Q: What does HSE06+D3 give for Heusler Co2TiSn in Fm-3m?
A: The spin magnetic moment of Co is 1.48 μB and the spin magnetic moment of Ti is 0.49 μB.
In experiments on Co2TiSn (Fm-3m), the ordered moment is 1.03 μB (for Co, Moment per Co).

Q: What does r2SCANh give for pyrite cobalt disulphide?
A: The spin magnetic moment of Co is 1.18 μB.
Measurements on it find an ordered moment of 0.85 μB (for Co, neutron diffraction).